Computed values

Formula, Space group, Method, Volume [Å³/atom], measured
monoclinic VLi2O2F2, "Cm, #8", r2SCAN+U, 9.8, -
monoclinic Al3Dy2Si2, "C2/m, #12", r2SCAN, 18.9, volume = 18.85 Å³/atom (diffraction)
rhombohedral OsScBiKO6, "R3, #146", HSE06, 13.2, -
monoclinic Sc3SbSe2, "C2/c, #15", r2SCAN, 22.1, -